Simulation summary

- tetragonal KCrBr₂F in #123: r²SCAN+U+rVV10 mean atomic volume 23 Å^3/atom
- trigonal ordered Al₀.₅Ga₀.₅N in #156, uniaxial strain ∥ [11-20]: -1.2%: DFT-HSE06 mean atomic volume 11 Å^3/atom
- rhombohedral GaAl₃BAs₅ in #160, (0001) biaxial strain, ε = -0.75%: PET-MAD-S 1.6 (machine-learned potential) mean atomic volume 21 Å^3/atom
- tetragonal MgHfN₂ in #141: DFT-r2SCAN mean atomic volume 11 Å^3/atom
- tetragonal LaCr₂Si₂C in #123, uniaxial strain ∥ [001]: -1%: rMS-RPBEl mean atomic volume 14 Å^3/atom
- RbNaCd3S4 in Cm: r²SCAN+rVV10 mean atomic volume 26 Å^3/atom
- orthorhombic Cu₄Au₃In in #51: DFT-r2SCAN mean atomic volume 15 Å^3/atom
- monoclinic Ag₃F in #11: DFT-r2SCAN mean atomic volume 15 Å^3/atom
- orthorhombic CoTiS₂ in #62: DFT-r2SCAN mean atomic volume 15 Å^3/atom
- monoclinic Ca₄HoO(BO₃)₃ in #8: DFT-r2SCAN mean atomic volume 12 Å^3/atom
- Ca2OsBiO6 in R-3, -3% biaxial strain in the (0001) plane: DFT-r2SCAN (remark: doubtful: two programs disagree under PBEsol) mean atomic volume 13 Å^3/atom
- LaPdGa2Si in I4mm: r²SCAN+SOC mean atomic volume 19 Å^3/atom
- trigonal TiTa₂V₃N₆ in #156: DFT-r2SCAN mean atomic volume 10 Å^3/atom
- tetragonal ordered Mg₀.₅Cd₀.₅Te in #123, 1:1 superlattice: TPSS mean atomic volume 28 Å^3/atom
- SnGe3 in R3m, +1% biaxial strain in the (0001) plane: DFT-PBEsol mean atomic volume 26 Å^3/atom
- C49-TiSi₂, uniaxial strain ∥ [001]: +1.5%: DFT-HSE06 mean atomic volume 14 Å^3/atom [experiment: unstrained TiSi2 (Fddd): volume = 14.14 Å³/atom (diffraction)]